Calculated properties

Task: estimate the MS2 result for RbO<sub>3</sub>Cl (space group R3m, #160).
Answer: theoretical band gap 5.69 eV

Q: What does DFT-PBEsol give for NaAgFBr (space group R3m, #160)?
A: The theoretical band gap is 1.13 eV.

Task: estimate the DFT-HSE06 result for (HF)<sub>3</sub>(NF<sub>3</sub>) (space group P2<sub>1</sub>, #4).
Answer: theoretical E<sub>g</sub> (direct) 9.44 eV

Q: What does DFT-PBE give for B1 lithium chloride (+2.4% isotropic strain within the (001) plane) (remark: doubtful)?
A: The harmonic mean of the directional hole effective masses is 1.194 mₑ.

Q: What does DFT-r2SCAN give for TiMoB2O8 (space group Pmma) (no spin)?
A: The E<sub>form</sub> is -2.50 eV/atom.

Task: estimate the the Wannier-Mott model (on r²SCAN's masses and permittivity) result for LiSrSb (space group Pnma, #62).
Answer: Wannier exciton Bohr radius a<sub>X</sub> 26.8 Å and Wannier-Mott exciton binding energy 0.031 eV

Task: estimate the DFT-r2SCAN result for Rb2RhH5 (space group P42nm).
Answer: mass density 2.87 g/cc and atomization energy per atom 2.57 eV/atom

Task: estimate the DFT-PBE result for a (001)-oriented surface of Ag<sub>2</sub>Cd (space group Immm, #71) (18.0 Å thick film).
Answer: average DOS within approximately ±0.2 eV of the Fermi level 0.310 states/eV per atom

Q: What does DFT-r2SCAN give for MgNb2O4 (space group Imm2)?
A: The atomic volume is 11.3 A^3/atom.

Q: What does DFT-r2SCAN give for KMn4As3 (space group P4/mmm)?
A: The mass density is 4.56 g/cc, the energy relative to competing phases is -43 meV atom⁻¹ and the atomization energy per atom is 3.36 eV/atom.

Task: estimate the DFT-r2SCAN result for Gd2Au3Bi3 (space group Imm2).
Answer: E<sub>form</sub> -0.59 eV/atom

Task: estimate the DFT-r2SCAN result for KNiSnO4 (space group C2).
Answer: net spin moment 0.00 Bohr magnetons per atom

Q: What does PET-OMAD-S (machine-learned potential) give for fluorite-type PtGa<sub>2</sub> ((110)-plane biaxial strain: +2%, cell clamped out of plane)?
A: The E<sub>strained</sub> − E<sub>unstrained</sub> is 10.36 meV atom⁻¹ and the average in-plane stress (σ<sub>xx</sub> + σ<sub>yy</sub>)/2 (tensile > 0) is 4.376 GPa.

Q: What does DFT-PBEsol give for ScAl2N3 (space group P3m1)?
A: The E<sub>form</sub> is -1.48 eV/atom.

Q: What does DFT-r2SCAN give for MgPtBi (space group F-43m, #216)?
A: The mass density is 10.53 g/cc, the energy relative to competing phases is 7 meV atom⁻¹, the atomization energy per atom is 3.83 eV/atom and the density of states at the Fermi energy is 0.37 per eV per atom.

Experiment gives AgF (NaCl type, Fm-3m) a cohesive energy of 135.5 kcal/mol, or 2.938 eV per atom. Experiment gives AgF (rock salt (B1), Fm-3m) a density of 7.076 g/cm³.
Q: What does DFT-r2SCAN give for silver(I) fluoride (space group P6<sub>3</sub>/mmc, #194)?
A: The mass density is 7.43 g/cc, the energy relative to competing phases is -31 meV atom⁻¹ and the atomization energy per atom is 3.03 eV/atom.

Task: estimate the DFT-PBEsol result for GeP3 (space group R-3m).
Answer: phonon-limited in-plane resistivity ρ<sub>ab</sub> at room temperature 34.70 micro-ohm cm, c-axis electron-phonon resistivity at room temperature 15.72 micro-ohm cm, total EPC strength λ 0.396 and electron MFP at room temperature 10.03 nm

Task: estimate the DFT-r2SCAN result for Na<sub>2</sub>SO<sub>4</sub>·H<sub>2</sub>O (space group P2<sub>1</sub>, #4) (remark: without LO-TO splitting).
Answer: highest optical phonon frequency at Γ 3672 cm⁻¹

In the lab, AgI (F-43m) shows a formation enthalpy of -14.91 kcal/mol (zinc blende (γ)).
Q: What does DFT-r2SCAN give for gamma-silver(I) iodide?
A: The E<sub>form</sub> is -0.31 eV/atom.

Q: What does DFT-r2SCAN give for YAuAs (space group P63/mmc)?
A: The net spin moment is 0.00 Bohr magnetons per atom.

Q: What does DFT-r2SCAN give for CuPSe<sub>4</sub> (space group C2/c, #15)?
A: The mass density is 3.84 g/cc, the energy relative to competing phases is 25 meV atom⁻¹ and the atomization energy per atom is 3.00 eV/atom.

Q: What does r²SCAN+rVV10 give for LiZrTe<sub>2</sub> (space group P-3m1, #164)?
A: The atomic volume is 24.7 A^3/atom.

Q: What does DFT-PBEsol give for Li<sub>2</sub>NiSi (space group P6<sub>3</sub>/mmc, #194)?
A: The E<sub>form</sub> is -0.29 eV/atom.

Task: estimate the PBEsol result for Si: the Si(001) surface with 1 B, 1 C, 1 Si and 1 H added, structure c951d0.
Answer: energy relative to the initial configuration -2.20 eV

Q: What does DFT-PBEsol give for AlBP2 (space group P3m1) (remark: doubtful)?
A: The average high-frequency dielectric constant is 10.13 and the isotropically averaged refractive index n(λ → ∞) is 3.183.

Q: What does PET-OMAD-S (machine-learned potential) give for KNa3I4 (space group Pm-3m)?
A: The bulk modulus is 14 GPa.

Q: What does DFT-r2SCAN give for TlCuTe (space group Pnma, #62)?
A: The net spin moment is 0.00 Bohr magnetons per atom.

Task: estimate the r²SCAN+rVV10 result for TiGe<sub>2</sub>O<sub>6</sub> (space group R3, #146).
Answer: E<sub>form</sub> -2.26 eV/atom

Measurements on PbS (Fm-3m) find a volume of 25.91 Å³/atom (150 K, diffraction).
Q: What does DFT (LDA) give for galena (PbS) (space group Fm-3m)?
A: The atomic volume is 24.5 A^3/atom.

Q: What does DFT-PBE give for C (space group Fd-3m) (+1.6% uniaxial strain along [001], other dimensions held)?
A: The E<sub>strained</sub> − E<sub>unstrained</sub> is 4.745 meV atom⁻¹ and the uniaxial stress σ (positive in tension) is 16.52 GPa.

Q: What does r²SCAN, of the electrons alone, at long wavelengths give for LiBaIrH6 (space group R3m)?
A: The index of refraction (n) is 1.880 and the n<sub>max</sub> − n<sub>min</sub> is 0.052.

Measurements on TbFeSi (P4/nmm) find a saturation moment per atom of 1.37 μB (PbFCl type).
Task: estimate the DFT-PBE result for TbFeSi (space group P4/nmm) (remark: 4f moments left out).
Answer: net spin moment 0.00 Bohr magnetons per atom